DFT results

Cu1 In2 Y1 Zn1 [I4mm, tetragonal] | DFT-r2SCAN | energy of formation: -0.4 eV/atom
C1 Mo2 N2 Ti1 [P3m1, trigonal] | r2SCAN+rVV10 | energy of formation: -0.8 eV/atom
Be2SiO4 [R-3] | DFT-r2SCAN | energy of formation: -3.0 eV/atom; vs experiment: formation enthalpy = -2117 kJ/mol (298 K, NIST-JANAF thermochemical tables)
Pd1 Sc2 Sn1 [P21/m, monoclinic] | DFT-r2SCAN | energy of formation: -0.8 eV/atom
Co1 K2 Np1 O6 [I4/mmm, tetragonal] | r2SCAN+U | energy of formation: -2.2 eV/atom
Ce2 O5 Ti1 [Pnma, orthorhombic] | r2SCAN+U | energy of formation: -3.7 eV/atom
Hg2CuTi-type Ti2CoAl | DFT (LDA) | energy of formation: -0.3 eV/atom
C4 N8 Nd1 Rb1 Si1 [I-4, tetragonal] | DFT-r2SCAN | energy of formation: -0.6 eV/atom
Ge2 La1 Mg2 [I4/mmm, tetragonal] | DFT-r2SCAN | energy of formation: -0.6 eV/atom
SrAg0.5Cu0.5As [P63/mmc, hexagonal], random solid solution | DFT-r2SCAN | energy of formation: -0.9 eV/atom
MoPd6Zn [P4/mmm] | DFT-r2SCAN | energy of formation: -0.2 eV/atom
MgThN2 [R-3m] | r2SCAN+rVV10 | energy of formation: -1.4 eV/atom